DFT results

When Ag4RhCu [I422] (on the lattice of Mg4RhCu) is calculated with PBEsol, the density of states within about 0.2 eV of the Fermi energy is 0.488 states/eV per atom. We ran PBEsol on orthorhombic ZrPtPdZn [Imm2, no. 44] and found that its density of states within about 0.2 eV of the Fermi energy is 0.584 states/eV per atom, its avg. Fermi velocity v_F is 4.821 10⁵ m/s, its c11 is 176.0 GPa, its c12 is 175.8 GPa, its c44 is 41.29 GPa and its Hill shear modulus is 13.29 GPa. We ran BLYP on a (100)-oriented orthorhombic LaNi2SbN surface [Cmcm, no. 63] (slab thickness = 5.6 Å) and found that its density of states within about 0.2 eV of the Fermi energy is 1.107 states/eV per atom. We ran HSE06 on a (001)-oriented A15 iron surface (slab thickness = 9.4 Å) and found that its density of states within about 0.2 eV of the Fermi energy is 0.360 states/eV per atom, its spin polarization ratio near the Fermi energy is -42.89 % and its maximum atom-resolved spin moment is 3.175 μB. We ran HSE06 on hexagonal Zr3O [P6_322, no. 182] (+3% (11-20) biaxial strain) and found that its density of states within about 0.2 eV of the Fermi energy is 0.470 states/eV per atom. Measurements on unstrained CrPt3 (Pm-3m) find an ordered moment of 2.88 μB (for Cr, polarized neutron diffraction). We ran rMGGAC on cubic CrPt3 [Pm-3m, no. 221] (same cell size and shape as CrAu3) and found that its density of states within about 0.2 eV of the Fermi energy is 1.587 states/eV per atom, its avg. Fermi velocity v_F is 2.787 10⁵ m/s, its spin polarization ratio near the Fermi energy is 43.45 % and its maximum atom-resolved spin moment is 3.581 μB. We ran LDA (VWN) on Ti2MoPd3Ge3 [Amm2] and found that its density of states within about 0.2 eV of the Fermi energy is 0.780 states/eV per atom. When trigonal ZrTiN2 [P-3m1, no. 164] is calculated with r2SCAN, the density of states within about 0.2 eV of the Fermi energy is 0.341 states/eV per atom. We ran WC on cubic Ni3CuO [Pm-3m, no. 221] and found that its density of states within about 0.2 eV of the Fermi energy is 0.900 states/eV per atom, its Hill shear modulus is 61.50 GPa, its E_VRH is 168.2 GPa, its c11 is 356.5 GPa, its c12 is 140.1 GPa and its c44 is 41.35 GPa. When monoclinic MoIn [P2_1/m, no. 11] is calculated with HSE06, the density of states within about 0.2 eV of the Fermi energy is 0.530 states/eV per atom and the avg. Fermi velocity v_F is 5.045 10⁵ m/s. When Pt3S3Se2Te [P3m1] is calculated with HSE06+D3(BJ), the density of states within about 0.2 eV of the Fermi energy is 0.351 states/eV per atom. We ran PBEsol on RbKHgP [P63mc] (on the lattice of RbKNaP) and found that its density of states within about 0.2 eV of the Fermi energy is 0.690 states/eV per atom. We ran r2SCAN on B2 iron monosilicide (-2% (111) biaxial strain) and found that its density of states within about 0.2 eV of the Fermi energy is 0.268 states/eV per atom, its avg. Fermi velocity v_F is 1.367 10⁵ m/s, its ΔE vs. the undeformed cell is 11.79 meV per atom and its half-trace of the in-plane stress tensor (compression negative) is -9.869 GPa. We ran v2-sregTM on Sn2MnTe4 [R-3m] (on the lattice of Ge2MnTe4) and found that its density of states within about 0.2 eV of the Fermi energy is 0.392 states/eV per atom, its spin polarization ratio near the Fermi energy is 42.94 % and its maximum atom-resolved spin moment is 3.773 μB. When tetragonal HfPd6Sn [P4/mmm, no. 123] (same cell size and shape as HfRh6Sn) is calculated with HSE06, the density of states within about 0.2 eV of the Fermi energy is 0.151 states/eV per atom. When tetragonal Mg2PdH4 [I4/mmm, no. 139] is calculated with PBEsol, the density of states within about 0.2 eV of the Fermi energy is 0.123 states/eV per atom, the Hill shear modulus is 42.39 GPa, the E_VRH is 107.7 GPa, the c11 is 124.4 GPa, the c12 is 75.60 GPa and the c13 is 28.85 GPa. When hexagonal SnGe [P6_3mc, no. 186] ([0001] axis strained uniaxially by +0.5%) is calculated with SCAN, the density of states within about 0.2 eV of the Fermi energy is 0.030 states/eV per atom, the ΔE vs. the undeformed cell is 0.240 meV per atom and the uniaxial stress (+ tensile, − compressive) is 0.573 GPa. When tetragonal YV2Al4 [I4/mmm, no. 139] (same cell size and shape as YNb2Al4) is calculated with PBEsol, the density of states within about 0.2 eV of the Fermi energy is 0.635 states/eV per atom. We ran PBEsol on hexagonal Al2C [P6_3/mmc, no. 194] (remark: doubtful) and found that its density of states within about 0.2 eV of the Fermi energy is 0.064 states/eV per atom. We ran HSE06 on orthorhombic RuRh3Al4 [Pmmm, no. 47] and found that its density of states within about 0.2 eV of the Fermi energy is 0.136 states/eV per atom, its Hill shear modulus is 133.2 GPa, its E_VRH is 332.9 GPa, its isotropic Poisson ratio (VRH) is 0.250, its polycrystalline longitudinal sound velocity is 6.964 km s⁻¹ and its shear sound speed (polycrystalline) is 4.021 km s⁻¹. We ran HSE06+D3(BJ) on Bi2Te3-type diindium tritelluride [R-3m, no. 166] and found that its density of states within about 0.2 eV of the Fermi energy is 0.162 states/eV per atom. When a sheet of ErHCl (two layers, parallel, Cl over Cl) is calculated with r²SCAN+D3(BJ), the density of states within about 0.2 eV of the Fermi energy is 2.080 states/eV per atom, the spin polarization ratio near the Fermi energy is -97.16 %, the maximum atom-resolved spin moment is 2.789 μB and the binding energy per unit area between the two layers is 0.161 J m⁻². Experiment gives MnRh (P4/mmm) an ordered moment of 2.3 μB (tetragonal CuAu (L1_0) type, for Mn, 77 K, neutron diffraction). We ran LDA on CuAu-type MnRh and found that its density of states within about 0.2 eV of the Fermi energy is 0.788 states/eV per atom, its avg. Fermi velocity v_F is 4.135 10⁵ m/s, its spin polarization ratio near the Fermi energy is 64.00 % and its maximum atom-resolved spin moment is 3.177 μB. We ran r²SCAN+D3(BJ) on diamond cubic tin and found that its density of states within about 0.2 eV of the Fermi energy is 0.026 states/eV per atom. When tetragonal Y2GaAl [P4/mmm, no. 123] is calculated with PBEsol, the density of states within about 0.2 eV of the Fermi energy is 0.376 states/eV per atom, the avg. Fermi velocity v_F is 4.882 10⁵ m/s, the Hill shear modulus is 35.37 GPa, the E_VRH is 90.90 GPa, the c11 is 90.60 GPa and the c12 is 60.34 GPa. We ran r²SCAN+rVV10 on monoclinic Ru2Pt2PdMn2Ni [C2/m, no. 12] (remark: doubtful) and found that its density of states within about 0.2 eV of the Fermi energy is 0.994 states/eV per atom, its spin polarization ratio near the Fermi energy is 35.52 % and its maximum atom-resolved spin moment is 3.697 μB. We ran rev-vdW-DF2 on cubic Ba2RuAlO6 [Fm-3m, no. 225] (remark: not the ground state) and found that its density of states within about 0.2 eV of the Fermi energy is 0.246 states/eV per atom, its spin polarization ratio near the Fermi energy is 45.40 % and its maximum atom-resolved spin moment is 1.711 μB. We ran r²SCAN+D3(BJ)-ATM on hexagonal ScHfN [P-6m2, no. 187] and found that its density of states within about 0.2 eV of the Fermi energy is 0.339 states/eV per atom. We ran r2SCAN on a (11-20) film of Ba2MgAu6Al (about 10 Å thick (on the ordered crystal's own axes), with Pt for the outermost Au) and found that its density of states within about 0.2 eV of the Fermi energy is 0.321 states/eV per atom. When hexagonal Y3RhAl3Sn2 [P-62m, no. 189] is calculated with PBEsol, the density of states within about 0.2 eV of the Fermi energy is 0.266 states/eV per atom, the Hill shear modulus is 59.94 GPa, the E_VRH is 146.7 GPa, the c11 is 144.1 GPa, the c12 is 49.19 GPa and the c13 is 61.15 GPa. We ran WC on trigonal NiPtSb2 [P-3m1, no. 164] and found that its density of states within about 0.2 eV of the Fermi energy is 0.556 states/eV per atom and its avg. Fermi velocity v_F is 6.374 10⁵ m/s. When the (10-10) surface of ZrTiSn [P-62m] (12.9 Å film) is calculated with LDA, the density of states within about 0.2 eV of the Fermi energy is 1.079 states/eV per atom.